## SrBiO₂(NO₃) (Cm, no. 8)
r2SCAN results
isochoric heat capacity (50 K): 46.4 J/(mol K)
isochoric heat capacity (100 K): 84.8 J/(mol K)
isochoric heat capacity (200 K): 123.2 J/(mol K)
isochoric heat capacity (298 K): 144.0 J/(mol K)
isochoric heat capacity (600 K): 176.0 J/(mol K)
isochoric heat capacity (1000 K): 189.6 J/(mol K)

## RhIn₃ (P4₂/mnm, no. 136)
r2SCAN results
vibrational entropy (50 K): 33.6 J/(mol K)
vibrational entropy (100 K): 77.6 J/(mol K)
vibrational entropy (200 K): 137.6 J/(mol K)
vibrational entropy (298 K): 175.6 J/(mol K)
vibrational entropy (600 K): 244.0 J/(mol K)
vibrational entropy (1000 K): 294.8 J/(mol K)

## SrAl₂H₂ (P3̄m1, no. 164)
PBEsol results
lowest optical phonon at the zone centre (negative if imaginary): 148.7 cm⁻¹
mean linear thermal expansion coefficient at 300 K: 18.75 10⁻⁶/K
mean Grüneisen parameter at 300 K: 1.246
heat capacity at constant pressure at 300 K: 86.70 J/(mol K)
entropy at 298.15 K: 100.50 J/(mol K)

## RhPd15Bi4 (P4/mmm)
r2SCAN results
energy above hull: 49 meV/atom
cohesive energy: 3.96 eV/atom
states at Fermi level: 0.52 per eV per atom
unenhanced Sommerfeld coefficient: 24.6 mJ/(mol K²)
density: 12.57 g/cm³
formation energy with spin-orbit coupling: -0.115 eV/atom

## MgV₄O₉ (P4/n, no. 85)
r2SCAN+U results
vibrational entropy (50 K): 13 J/(mol K)
vibrational entropy (100 K): 55 J/(mol K)
vibrational entropy (200 K): 157 J/(mol K)
vibrational entropy (298 K): 246 J/(mol K)
vibrational entropy (600 K): 449 J/(mol K)
vibrational entropy (1000 K): 616 J/(mol K)

## YbIn2Se4 (Cccm)
r2SCAN+rVV10 results
vibrational entropy (50 K): 55.3 J/(mol K)
vibrational entropy (100 K): 131.6 J/(mol K)
vibrational entropy (200 K): 235.9 J/(mol K)
vibrational entropy (298 K): 301.7 J/(mol K)
vibrational entropy (600 K): 422.1 J/(mol K)
vibrational entropy (1000 K): 510.3 J/(mol K)

## amorphous Si52La25Zr23 oxide
r2SCAN+rVV10 results
remark: a learned potential made the glass
vibrational entropy at 300 K: 2.16 k_B per atom
zero-point energy: 83.6 meV/atom

## CoRh₄Ir₅ (P4/mmm, no. 123)
r2SCAN results
energy above hull: 30 meV/atom
cohesive energy: 6.21 eV/atom
states at Fermi level: 1.07 per eV per atom
unenhanced Sommerfeld coefficient: 25.3 mJ/(mol K²)
density: 17.37 g/cm³
formation energy with spin-orbit coupling: -0.011 eV/atom

## V₃Mo₆Cr₂ (C2/m, no. 12)
r2SCAN results
energy above hull: 75 meV/atom
cohesive energy: 5.01 eV/atom
states at Fermi level: 0.58 per eV per atom
unenhanced Sommerfeld coefficient: 15.0 mJ/(mol K²)
density: 8.67 g/cm³

## Ti₂WAl₂Ga (C2/m, no. 12)
PBEsol+DMFT results
electronic heat capacity coefficient γ: 11.520 mJ/(mol K²)

## gadolinium chromate(V) (GdCrO4) (I4₁22, no. 98)
r2SCAN+U results
vibrational entropy (50 K): 8.4 J/(mol K)
vibrational entropy (100 K): 33.6 J/(mol K)
vibrational entropy (200 K): 84.6 J/(mol K)
vibrational entropy (298 K): 126.0 J/(mol K)
vibrational entropy (600 K): 214.8 J/(mol K)
vibrational entropy (1000 K): 286.8 J/(mol K)

## BaPd2InAl (P4/nmm)
r2SCAN results
energy above hull: 80 meV/atom
cohesive energy: 3.95 eV/atom
states at Fermi level: 0.53 per eV per atom
unenhanced Sommerfeld coefficient: 6.30 mJ/(mol K²)
density: 7.15 g/cm³

## Hf₂CrAg (P4/mmm, no. 123)
PBEsol+DMFT results
electronic heat capacity coefficient γ: 9.848 mJ/(mol K²)

## Hf3Co8Ga (R3m)
r2SCAN results
energy above hull: 58 meV/atom
cohesive energy: 5.23 eV/atom
states at Fermi level: 0.87 per eV per atom
unenhanced Sommerfeld coefficient: 24.7 mJ/(mol K²)
density: 11.25 g/cm³
formation energy with spin-orbit coupling: -0.258 eV/atom

## Fe5Zn (Cmmm)
r2SCAN results
energy above hull: 22 meV/atom
cohesive energy: 4.12 eV/atom
states at Fermi level: 0.47 per eV per atom
unenhanced Sommerfeld coefficient: 6.66 mJ/(mol K²)
density: 7.95 g/cm³

## elemental rhodium (Rh) (P6₃/mmc, no. 194)
r2SCAN results
lowest optical phonon at the zone centre (negative if imaginary): 91.26 cm⁻¹
mean linear thermal expansion coefficient at 300 K: 8.269 10⁻⁶/K
thermal expansion coefficient across the c axis at 300 K: 7.983 10⁻⁶/K
thermal expansion coefficient along the c axis at 300 K: 8.841 10⁻⁶/K
mean Grüneisen parameter at 300 K: 2.375
heat capacity at constant pressure at 300 K: 24.96 J/(mol K)
experiment: Rh (Fm-3m): linear thermal expansion coefficient 8.3 10⁻⁶/K (mean coefficient), linear thermal expansion coefficient 8.4 10⁻⁶/K (293 K, selected literature value), heat capacity 24.98 J/(mol K) (298 K); Rh (fcc, Fm-3m): Grüneisen parameter 2.3 (293 K); Rh (phase not stated): linear thermal expansion coefficient 8.5 10⁻⁶/K (313 K, semi-fused)

## Ti₂MoTl (P4/mmm, no. 123)
r2SCAN, harmonic, at constant volume results
harmonic heat capacity at 298 K by r2SCAN: 93.6 J/(mol K)

## Ni₂Pt₂Al₃Si₅ (Fmm2, no. 42)
PBEsol+DMFT results
electronic heat capacity coefficient γ: 8.02 mJ/(mol K²)

## CaIr2Al3 (Cmcm)
r2SCAN results
energy above hull: 50 meV/atom
cohesive energy: 5.34 eV/atom
states at Fermi level: 0.40 per eV per atom
unenhanced Sommerfeld coefficient: 5.70 mJ/(mol K²)
density: 7.72 g/cm³
formation energy with spin-orbit coupling: -0.806 eV/atom

## La₂Rh₃Hg (R3̄m, no. 166)
PBEsol+DMFT results
electronic heat capacity coefficient γ: 12.534 mJ/(mol K²)

## ZnGaSn (F4̄3m, no. 216)
r2SCAN results
energy above hull: 118 meV/atom
cohesive energy: 2.41 eV/atom
states at Fermi level: 0.36 per eV per atom
unenhanced Sommerfeld coefficient: 2.58 mJ/(mol K²)
density: 6.55 g/cm³
formation energy with spin-orbit coupling: 0.120 eV/atom

## Ti₃Co₅Al₂ (P4/mmm, no. 123), (110) slab, 4.1 Å slab
PBEsol+DMFT results
electronic heat capacity coefficient γ: 24.68 mJ/(mol K²)

## a-Cu₀.₇₂Nb₀.₂₈
r2SCAN results
remark: a learned potential made the glass; the alloy has partly unmixed
states at Fermi level: 0.57 per eV per atom
bare Sommerfeld coefficient: 1.6 ×10⁻⁴ k_B/K per atom

## NiSi₂P₃ (Imm2, no. 44), +2% axial strain in the [100] direction
PBEsol+DMFT results
electronic heat capacity coefficient γ: 4.608 mJ/(mol K²)